Lu6As2PSb3 (C2/m, #12) by HSE12 → computed band gap 0.0 eV
TiPt9Al2 (P4/mmm, #123) by r2SCAN meta-GGA → computed band gap 0.0 eV
K2CaPbO4 (P2/m, #10) by HSE06 hybrid DFT → computed band gap 2.6 eV
Cs3Mn2H9 (P63/mmc) by HSE06 hybrid DFT → computed band gap 2.3 eV
C7H10N2O2 (P-1, #2) by r2SCAN+rVV10 → computed band gap 4.8 eV
Cs4Mg3Br4Cl6 (Cmce, #64) by HSE06 hybrid DFT → computed band gap 5.8 eV
In3Al2N2P3 (010) (Imm2, #44), 3.8 Å thick layer by r2SCAN meta-GGA → computed band gap 0.8 eV
Fe5Co (P-3m1, #164) by PBEsol+SOC → computed band gap 0.0 eV
SiSeS (Pna21, #33) by HSE06 hybrid DFT → computed band gap 3.4 eV
AgIn3Sn2Se8 (R3m, #160) by HSE06 hybrid DFT → computed band gap 0.0 eV
C30H18N6O4S12 (P-1, #2) by HSE06 hybrid DFT → computed band gap 1.1 eV
RbNa2Mn3(P2O7)2Cl (C2/c, #15) by HSE06 hybrid DFT → computed band gap 5.2 eV
BaScAuTe3 (Cmcm, #63), -0.8% biaxial strain parallel to (001) by HSE06 hybrid DFT → computed band gap 0.9 eV
Sr2CaB2Se6 (C2/m, #12), with the lattice vectors of Ba2CaB2Se6 by N12 → computed band gap 1.5 eV
dicalcium cuprate (Ca2CuO3) (Immm, #71) by LAK → computed band gap 1.6 eV; vs measured: band gap 1.7 eV (electron spectroscopy)
Ruddlesden–Popper Sr3Ti2O7 by PBE0 → computed band gap 4.2 eV; vs measured: band gap 3.2 eV (layered perovskite)